The first ionization energy of Cm is 5.99 eV. The element Bk has a first ionization energy of 6.20 eV. The first ionization energy of Cf is 6.28 eV. Es's first ionization energy is 6.37 eV. The first ionization energy of No is 6.63 eV. The first ionization energy of Lr is 4.96 eV.